First-principles data

1. Ba2Mg3F10 (space group C2/m): r²SCAN calculated energy band gap 8.20 eV
2. SiGe (space group R3̄m): HISS calculated energy band gap 1.19 eV [measured: Si0.5Ge0.5 (alloy, amorphous): optical gap = 1.45 eV (film, hydrogenated a-Si,Ge:H, about 50 at.% Ge, glow discharge, Tauc plot)]
3. Zr₄Co₃Rh₃Ni₆ (space group Fmmm): BEEF-vdW calculated energy band gap 0.00 eV
4. Y₂HgO₄ (space group C2/m): DD-RSH-CAM with spin-orbit coupling calculated energy band gap 4.75 eV
5. AlOF (space group Pmmn): r²SCAN calculated energy band gap 6.58 eV
6. Xe (space group P63/mmc): HSEsol calculated energy band gap 7.32 eV [measured: Xe (Fm-3m): band gap = 9.3 eV (exciton series limit in absorption and reflection)]
7. LaGeS₃ (space group Pna2₁): HSE calculated energy band gap 0.00 eV
8. spinel FeCr₂S₄: r2SCAN0 calculated energy band gap 2.77 eV